DFT results

[MS-PBEl] WO3 (tungsten trioxide) [P4/nmm], titanium at the tungsten position, doped with 12.5% titanium: calculated widest gap near the Fermi level = 1.205 eV, calculated gap between filled and empty levels = 0.000 eV [experimental value: undoped WO3 (phase not stated): band gap = 2.7 eV (indirect, approximate)]
[PBE0] Fr2Na3I5 [C2/m], silver at the sodium position (6-fold site), site fraction 1/9: calculated widest gap near the Fermi level = 4.445 eV, calculated gap between filled and empty levels = 4.445 eV
[RS-DDH] PtS (platinum(II) sulfide) [P42/mmc]: calculated widest gap near the Fermi level = 1.216 eV, calculated gap between filled and empty levels = 1.216 eV [experimental value: optical gap = 0.8 eV (300 K, direct)]
[HSE06+D3(BJ)] 1T-hafnium disulfide [P-3m1]: calculated widest gap near the Fermi level = 1.579 eV, calculated gap between filled and empty levels = 1.579 eV [experimental value: band gap = 1.96 eV (n-type)]
[DFT (r2SCAN)] alpha-AgGaO2 [R-3m], Cr substituting for Ga, 25% Cr: calculated widest gap near the Fermi level = 1.011 eV, calculated gap between filled and empty levels = 1.011 eV [experimental value: undoped AgGaO2 (α, delafossite, R-3m): band gap = 2.38 eV]
[hybrid DFT (HSE06)] chalcopyrite magnesium silicon arsenide, chlorine at the arsenic position, doped with 12.5% chlorine: calculated widest gap near the Fermi level = 0.872 eV, calculated gap between filled and empty levels = 0.872 eV [experimental value: undoped MgSiAs2 (I-42d): optical gap = 1.83 eV (at an unstated temperature)]
[B3LYP] ScNbO4 [Pnc2]: calculated widest gap near the Fermi level = 5.233 eV, calculated gap between filled and empty levels = 5.233 eV [experimental value: ScNbO4 (P2/c): optical gap = 4.8 eV (from a fit with excitons, not a Tauc plot, at room temperature, by diffuse reflectance, on a powder)]
[hybrid DFT (HSE06)] LiCuAl2Se4 [I-4], zinc at the lithium position, site fraction 1/8: calculated widest gap near the Fermi level = 2.790 eV, calculated gap between filled and empty levels = 0.000 eV
[hybrid DFT (HSE06)] Be2Si2PAs3 [C2], Ge substituting for As (site 1 of 2), 4.17% Ge: calculated widest gap near the Fermi level = 1.382 eV, calculated gap between filled and empty levels = 0.000 eV
[mBJ] YSc4AlN6 [Cm]: calculated widest gap near the Fermi level = 1.217 eV, calculated gap between filled and empty levels = 1.217 eV
[DD-RSH-CAM] layered perovskite strontium orthotitanate, tin at the titanium position, site fraction 1/5: calculated widest gap near the Fermi level = 5.392 eV, calculated gap between filled and empty levels = 5.392 eV [experimental value: undoped Sr2TiO4 (I4/mmm): band gap = 3.52 eV (powder, 295 K, diffuse reflectance)]
[HISS] ScSe2, Zr substituting for Sc in a sheet, 1 in 12: calculated widest gap near the Fermi level = 1.843 eV, calculated gap between filled and empty levels = 1.843 eV, net spin moment of the cell = 1 μB, largest spin moment on one atom = 0.378 μB